SiO$_{2}$ (silica) (space group C2/m, monoclinic), spin-paired calculation | r²SCAN+rVV10 | calculated least direct gap 5.80 eV [measured: SiO2 (P42/mnm): optical gap 8.75 eV (single crystal, 290 K, optical absorption threshold)]
La$_{2}$BeNiO$_{6}$ (space group Fm-3m, cubic) | r2SCAN | calculated least direct gap 1.03 eV
CaCdSi2P4 (space group I-4) | r2SCAN | calculated least direct gap 1.20 eV
alpha-diselenium dibromide | HSE06 | calculated least direct gap 2.65 eV
Au$_{2}$P$_{5}$ (space group C2/m, monoclinic) | HSE06 | calculated least direct gap 1.03 eV
beta-K2SO4-type cesium selenate | HSE06 | calculated least direct gap 6.21 eV
KRhS2 (space group R-3m) | r²SCANh | calculated least direct gap 2.22 eV | density 4.32 g/cm³ | energy above competing phases -79 meV/atom
Ba3SiO5 (space group I4/mcm) | r2SCAN | calculated least direct gap 4.03 eV
Cs$_{2}$HgPdF$_{6}$ (space group P4/mmm, tetragonal) | r2SCAN | calculated least direct gap 1.47 eV
tetragonal Rb2TeI6 (space group P4/mnc) | HSE06 | calculated least direct gap 2.32 eV | calculated band gap with spin-orbit coupling 1.76 eV [measured: optical gap 1.43 eV (optical)]
Zn$_{2}$AlSbN$_{4}$ (space group Pc, monoclinic) | HSE06 | calculated least direct gap 2.59 eV
Cs$_{2}$WO$_{4}$ (cesium tungstate) (space group Fd-3m, cubic) | r2SCAN | calculated least direct gap 4.44 eV
NaBaSb (space group P-62m, hexagonal) | HSE06 | calculated least direct gap 1.34 eV
silver palladium iodide Ag₂PdI₄ (space group Cmce) | HSE06 | calculated least direct gap 1.31 eV
BeB$_{4}$O$_{4}$N$_{2}$ (space group C222, orthorhombic) | HSE06 | calculated least direct gap 7.10 eV
LiAgS (space group F-43m, cubic) | HSE06 | calculated least direct gap 1.57 eV